{"formula": "Ni2AlSi", "sg": "Fm-3m", "case": "on the lattice of Ru2AlSi", "xc": "PBEsol+DMFT", "electronic heat capacity coefficient γ [mJ/(mol K²)]": 3.368}
{"formula": "Ti5S4", "sg": "I4/m", "xc": "PBEsol+DMFT", "electronic heat capacity coefficient γ [mJ/(mol K²)]": 20.799}
{"formula": "NbPt2", "sg": "I4/mmm", "xc": "PBEsol+DMFT", "electronic heat capacity coefficient γ [mJ/(mol K²)]": 3.825}
{"formula": "cubic SeTi₃", "sg": "No. 223", "xc": "PBEsol+DMFT", "electronic heat capacity coefficient γ [mJ/(mol K²)]": 17.216}
{"formula": "hexagonal CuNi₅", "sg": "No. 187", "case": "+0.75% biaxial strain in the (0001) plane", "xc": "PBEsol+DMFT", "electronic heat capacity coefficient γ [mJ/(mol K²)]": 134.52}
{"formula": "tetragonal Si₈TiVW₂", "sg": "No. 123", "xc": "PBEsol+DMFT", "electronic heat capacity coefficient γ [mJ/(mol K²)]": 8.92}
{"formula": "cubic CoIrRuTi", "sg": "No. 216", "xc": "PBEsol+DMFT", "electronic heat capacity coefficient γ [mJ/(mol K²)]": 97.24}
{"formula": "B1 niobium(IV) carbide (NbC)", "case": "+0.75% uniaxial strain along [111]", "observed": "NbC (Fm-3m): Sommerfeld coefficient = 3 mJ/(mol K²) (from the normal state's heat capacity, on a pressed powder)", "xc": "PBEsol+DMFT", "electronic heat capacity coefficient γ [mJ/(mol K²)]": 1.774}
{"formula": "W2Co5Ir5", "sg": "Pmma", "case": "2 + 2 superlattice", "xc": "PBEsol+DMFT", "electronic heat capacity coefficient γ [mJ/(mol K²)]": 47.27}
{"formula": "Ti2PtAl3", "sg": "P63/mmc", "case": "(10-10) surface, 8.9 Å film", "xc": "PBEsol+DMFT", "electronic heat capacity coefficient γ [mJ/(mol K²)]": 21.354}
{"formula": "orthorhombic As₃Fe₂Ti₄", "sg": "No. 38", "xc": "PBEsol+DMFT", "electronic heat capacity coefficient γ [mJ/(mol K²)]": 55.368}
{"formula": "hexagonal Co₂IrNi", "sg": "No. 187", "case": "(112̄0) slab, 5.2 Å film", "xc": "PBEsol+DMFT", "electronic heat capacity coefficient γ [mJ/(mol K²)]": 126.76}
{"formula": "tetragonal AgCoZr₄", "sg": "No. 123", "xc": "PBEsol+DMFT", "electronic heat capacity coefficient γ [mJ/(mol K²)]": 15.828}
{"formula": "triclinic nickel trialuminide (NiAl₃)", "sg": "No. 2", "xc": "PBEsol+DMFT", "electronic heat capacity coefficient γ [mJ/(mol K²)]": 4.584}
{"formula": "Ti4MnCu3", "sg": "P4/mmm", "xc": "PBEsol+DMFT", "electronic heat capacity coefficient γ [mJ/(mol K²)]": 37.168}
{"formula": "orthorhombic cobalt arsenic sulfide (CoAsS)", "sg": "No. 31", "case": "(010) slab, 13.6 Å film", "xc": "PBEsol+DMFT", "electronic heat capacity coefficient γ [mJ/(mol K²)]": 2.184}
{"formula": "cubic Co₈N", "sg": "No. 225", "case": "(111) slab, 8.2 Å film", "xc": "PBEsol+DMFT", "electronic heat capacity coefficient γ [mJ/(mol K²)]": 189.99}
{"formula": "HfZrV2Se8", "sg": "P2/m", "case": "at 2 GPa", "xc": "PBEsol+DMFT", "electronic heat capacity coefficient γ [mJ/(mol K²)]": 49.42}
{"formula": "ZrV2C", "sg": "Cmcm", "xc": "PBEsol+DMFT", "electronic heat capacity coefficient γ [mJ/(mol K²)]": 7.700}
{"formula": "hexagonal CNiTi", "sg": "No. 189", "xc": "PBEsol+DMFT", "electronic heat capacity coefficient γ [mJ/(mol K²)]": 1.641}
{"formula": "rhombohedral AlMo₃Nb₃Ta", "sg": "No. 146", "xc": "PBEsol+DMFT", "electronic heat capacity coefficient γ [mJ/(mol K²)]": 13.280}
{"formula": "Nb2BiS6", "sg": "C2/m", "xc": "PBEsol+DMFT", "electronic heat capacity coefficient γ [mJ/(mol K²)]": 2.970}
{"formula": "tetragonal IrRh₃", "sg": "No. 139", "xc": "PBEsol+DMFT", "electronic heat capacity coefficient γ [mJ/(mol K²)]": 12.396}
{"formula": "orthorhombic HfMo₃NbTa", "sg": "No. 35", "xc": "PBEsol+DMFT", "electronic heat capacity coefficient γ [mJ/(mol K²)]": 14.832}
{"formula": "HfTi3MoS10", "sg": "P3m1", "xc": "PBEsol+DMFT", "electronic heat capacity coefficient γ [mJ/(mol K²)]": 3.73}
{"formula": "cubic AlFe₂Hf", "sg": "No. 225", "xc": "PBEsol+DMFT", "electronic heat capacity coefficient γ [mJ/(mol K²)]": 24.860}
{"formula": "cubic CuV₇", "sg": "No. 229", "xc": "PBEsol+DMFT", "electronic heat capacity coefficient γ [mJ/(mol K²)]": 31.456}
{"formula": "orthorhombic N₄Ru₃W", "sg": "No. 25", "xc": "PBEsol+DMFT", "electronic heat capacity coefficient γ [mJ/(mol K²)]": 13.848}
{"formula": "orthorhombic GaMgPdPt", "sg": "No. 47", "xc": "PBEsol+DMFT", "electronic heat capacity coefficient γ [mJ/(mol K²)]": 3.884}
{"formula": "cubic SbTi₃", "sg": "No. 221", "xc": "PBEsol+DMFT", "electronic heat capacity coefficient γ [mJ/(mol K²)]": 18.060}
{"formula": "tetragonal NiPt₈", "sg": "No. 139", "case": "(100) slab, 8.2 Å film", "xc": "PBEsol+DMFT", "electronic heat capacity coefficient γ [mJ/(mol K²)]": 51.399}
{"formula": "cubic CoGaNbRu", "sg": "No. 216", "case": "on the lattice of NbRuCoAl", "xc": "PBEsol+DMFT", "electronic heat capacity coefficient γ [mJ/(mol K²)]": 21.416}